Computed values

- CrNiPt6 in P4/mmm, no. 123: r²SCAN energy above the hull (EAH) 2 meV per atom, cohesive energy 5.50 eV per atom, density of states at the Fermi level 1.25 per eV per atom, γ_bare 23.60 mJ/(mol K²), ρ 18.28 g cm⁻³, formation enthalpy with spin-orbit coupling -0.209 eV per atom
- Rh6ZnP4 in P-6m2, no. 187: r²SCAN energy above the hull (EAH) 73 meV per atom, cohesive energy 5.03 eV per atom, density of states at the Fermi level 0.39 per eV per atom, γ_bare 10.0 mJ/(mol K²), ρ 8.97 g cm⁻³
- LaMg2Ga4 in Immm, no. 71: r²SCAN energy above the hull (EAH) 11 meV per atom, cohesive energy 3.12 eV per atom, density of states at the Fermi level 0.39 per eV per atom, γ_bare 6.37 mJ/(mol K²), ρ 5.06 g cm⁻³
- Mn3P in Cmcm, no. 63, -2.4% strain applied along the [010] axis: PBEsol+DMFT electronic specific-heat coefficient γ 50.00 mJ/(mol K²); vs measured: unstrained Mn3P (I-4): Sommerfeld coefficient 104 mJ/(mol K²)
- CuInSn in F-43m, no. 216: GGA-PBEsol lowest zone-centre optic mode frequency (negative when imaginary) 121.8 cm-1, linear CTE α_avg (300 K) 17.88 10⁻⁶/K, Grüneisen γ(300 K) 2.031, Cp(300 K) 75.96 J/(mol K), absolute entropy at 298.15 K 128.19 J/(mol K)
- La5Ru2Ga in I4/mcm, no. 140: r²SCAN energy above the hull (EAH) 40 meV per atom, cohesive energy 4.77 eV per atom, density of states at the Fermi level 1.06 per eV per atom, γ_bare 19.92 mJ/(mol K²), ρ 7.24 g cm⁻³
- Ca5MgS6 in C2/m: r²SCAN phonon entropy at 50 K 16 J/(mol K), phonon entropy at 100 K 85 J/(mol K), phonon entropy at 200 K 229 J/(mol K), phonon entropy at 298 K 335 J/(mol K), phonon entropy at 600 K 534 J/(mol K), phonon entropy at 1000 K 685 J/(mol K)
- MnSeO4 in Cmcm, no. 63: r2SCAN+U phonon entropy at 50 K 9.6 J/(mol K), phonon entropy at 100 K 34.2 J/(mol K), phonon entropy at 200 K 84.0 J/(mol K), phonon entropy at 298 K 124.2 J/(mol K), phonon entropy at 600 K 211.8 J/(mol K), phonon entropy at 1000 K 283.8 J/(mol K)
- Ca2RhGa in R3m, no. 160: r2SCAN+rVV10 energy above the hull (EAH) 62 meV per atom, cohesive energy 3.83 eV per atom, density of states at the Fermi level 0.65 per eV per atom, γ_bare 6.12 mJ/(mol K²), ρ 3.74 g cm⁻³
- Al2B3P5 in Imm2: PET-OMAD-S (machine-learned potential) lowest zone-centre optic mode frequency (negative when imaginary) 109.5 cm-1, linear CTE α_avg (300 K) 2.878 10⁻⁶/K, Grüneisen γ(300 K) 0.502, Cp(300 K) 177.3 J/(mol K), absolute entropy at 298.15 K 154.5 J/(mol K)
- FrOs2O6 in Fd-3m, no. 227: r²SCAN isochoric molar heat capacity at 50 K 42.3 J/(mol K), isochoric molar heat capacity at 100 K 83.7 J/(mol K), isochoric molar heat capacity at 200 K 144.0 J/(mol K), isochoric molar heat capacity at 298 K 176.4 J/(mol K), isochoric molar heat capacity at 600 K 209.7 J/(mol K), isochoric molar heat capacity at 1000 K 218.7 J/(mol K)
- NiMnVS4 in Imma, no. 74: r²SCAN energy above the hull (EAH) 0.0 meV per atom, cohesive energy 4.41 eV per atom, density of states at the Fermi level 0.27 per eV per atom, γ_bare 4.41 mJ/(mol K²), ρ 4.14 g cm⁻³
- LaTiO3 in Imma, no. 74: PBEsol+DMFT electronic specific-heat coefficient γ 9.365 mJ/(mol K²)
- (010) HfW2TiO8 surface in Imm2, no. 44, 10.2 Å thin film: PBEsol+DMFT electronic specific-heat coefficient γ 8.47 mJ/(mol K²)
- In15Bi4Sb in P4/mmm, no. 123: r2SCAN+rVV10 energy above the hull (EAH) 77 meV per atom, cohesive energy 2.59 eV per atom, density of states at the Fermi level 0.47 per eV per atom, γ_bare 22.4 mJ/(mol K²), ρ 8.11 g cm⁻³, formation enthalpy with spin-orbit coupling 0.035 eV per atom
- Fe5Ga7 in I4mm, no. 107: PBEsol+DMFT electronic specific-heat coefficient γ 152.5 mJ/(mol K²)